Computed values

With HSE06, we obtain for rhombohedral AgInSe2 (R-3m) (+0.75% biaxial strain in the (11-20) plane) a volume of 23 A^3/atom. As measured, unstrained AgInSe2 (I-42d) has a volume of 27.00 Å³/atom (diffraction).
Calculations on tetragonal WFe2Pt (I-4m2) with r2SCAN yield a volume of 13 A^3/atom.